- MgZnO2 (space group P-4m2), +1.6% biaxial strain in the (100) plane, other dimensions held: rigid-ion Morse (force field) energy relative to the unstrained cell 5.581 meV/atom, mean in-plane stress, positive in tension 4.543 GPa
- LaAgAl2 intermetallic (space group R-3m): GGA-PBEsol volume 21 Å³/atom
- CuAl2-type NiTa2: PBEsol with the coupling to phonons Sommerfeld coefficient γ 11.33 mJ/(mol K²)
- ruthenium molybdenum nitride RuMo3N4 (space group P-6m2): r²SCAN lowest optical phonon at the zone centre (negative if imaginary) -219.1 cm⁻¹
- strontium silver phosphide SrAgP (space group P63/mmc): r²SCAN (remark: without LO-TO splitting) highest zone-center phonon 241 cm-1
- Na2O (sodium oxide) (space group Fm-3m), pressure: 15 GPa: GGA-PBEsol lowest optical phonon at the zone centre (negative if imaginary) 304.2 cm⁻¹, mean lattice thermal conductivity at 300 K 28.28 W/(m K), mean lattice thermal conductivity at 300 K with a single isotope of each element 28.28 W/(m K)
- BaScGeH (space group P-6m2): r2SCAN0 (remark: doubtful) calculated band gap 1.0 eV
- lanthanum tin nitride La3SnN (space group Pm-3m): GGA-PBE density 6.82 g/cm³, cohesive energy 5.22 eV/atom, states at Fermi level 0.67 per eV per atom
- 2H-SiC (space group P63mc), started as wurtzite: PET-MAD-S 1.6+D3(BJ) (machine-learned potential) formation energy -0.4 eV/atom [expt.: SiC (phase not stated): formation enthalpy -65.3 kJ/mol (298 K)]
- O3-sodium cobalt oxide (space group R-3m), (11-20) facet, 8.7 Å thick film: GGA-PBEsol work function 3.3 eV
- (C3H10N)(BF4) (space group P21/m): r2SCAN+rVV10 density 1.56 g/cm³, energy above competing phases 76 meV/atom, cohesive energy 4.25 eV/atom
- ScPd2Au7 (space group Cmmm): r²SCAN formation energy -0.4 eV/atom
- CaFeO4B (space group Cm): r²SCAN largest atomic moment 3.65 μB, magnetisation 0.00 T, lead of parallel spins over the best other order -203 meV per magnetic atom
- Pb3Te2Se (space group Imm2): HSE calculated band gap 1.0 eV
- NbAlCN (space group P3m1): GGA-PBEsol formation energy -0.5 eV/atom
- Na2MgSnS4 (space group P2/m): r2SCAN+rVV10 volume 20 Å³/atom
- Ta6AuSn intermetallic (space group Pm-3): GGA-PBE shear modulus 35 GPa, Young's modulus 98 GPa
- KCuO2 (potassium cuprate(III)) (space group Cmcm): r²SCAN magnetic moment 0.0 μB/atom
- spinel magnesium thioaluminate: GGA-PBEsol formation energy -1.2 eV/atom
- ZrTe (zirconium monotelluride) (space group P-6m2), uniaxial [0001] strain of -2.4%: GGA-PBE volume 24 Å³/atom [expt.: unstrained ZrTe (P-6m2): volume 23.68 Å³/atom (diffraction)]
- CaRu3Ge2 (space group P6/mmm): r²SCAN magnetic moment 0.0 μB/atom
- InSe (dopant: Cd, doping density: 10^17.5/cm³, growth: 600 °C at anion share 0.6): r2SCAN log10 of the holes per cm³ 17.36, acceptor level 0.0587 eV, log10 of the compensating charge per cm³ 15.87, supersaturation -0.135 eV
- Bi3SbTe2Se4 (space group R3m): r2SCAN+rVV10 lowest optical vibration at Γ 16 cm⁻¹, highest vibration at Γ, with the longitudinal shift 183 cm⁻¹, mean frequency of the polar vibrations 45 cm⁻¹
- NaMoN2 (space group P63/mmc): GGA-PBE spin polarisation of the current, negative for the minority spin 0.0 %